Simulation summary

| compound | space group | method | result | experiment |
|---|---|---|---|---|
| LaYCu | I4mm | r2SCAN | optical absorption per unit volume of a small spherical particle in water between 400 and 700 nm 23 μm²/μm³; optical absorption per unit volume of a small spherical particle in water between 700 and 1350 nm 4.8 μm²/μm³ | - |
| SmCo3B2 | P6/mmm | r2SCAN | R(450 nm) 47 %; R(550 nm) 55 %; R(633 nm) 55 %; R(650 nm) 55 % | - |
| c-BN | - | r2SCAN | optical index n 2.111 | refractive index 2.1 (300 K, infrared) |
| ScMnGe | I4/mmm | optPBE-vdW | magnetic moment 0.55 μB per atom | - |
| Pd8GaSn2 | Immm | r2SCAN | ρλ product along the least favorable axis 16.4 ×10⁻¹⁶ Ω m² | - |
| Cs2RuTe3O12 | R-3m | r2SCAN | ΔE_hull 0.0 meV per atom; energy of cohesion 4.03 eV/atom; density 5.91 g/cm³; heat of formation with spin-orbit effects included -1.322 eV/atom | - |
| Pt2Bi3Br2 | R-3m | r2SCAN+D4 | shear modulus 8 GPa; elastic modulus (E) 22 GPa | - |
| Sr3Rh4Si4 | I-43m | r2SCAN | zz component of the Sr electric-field-gradient tensor in its principal axis system -16.3 ×10²¹ V/m²; EFG asymmetry parameter η at the Sr site 0.00; unsigned quadrupole coupling constant (QCC) of Sr 121 MHz; max. NQR freq. (Sr) 20.1 MHz; zz component of the Rh electric-field-gradient tensor in its principal axis system -1.92 ×10²¹ V/m²; EFG asymmetry parameter η at the Rh site 0.00 | - |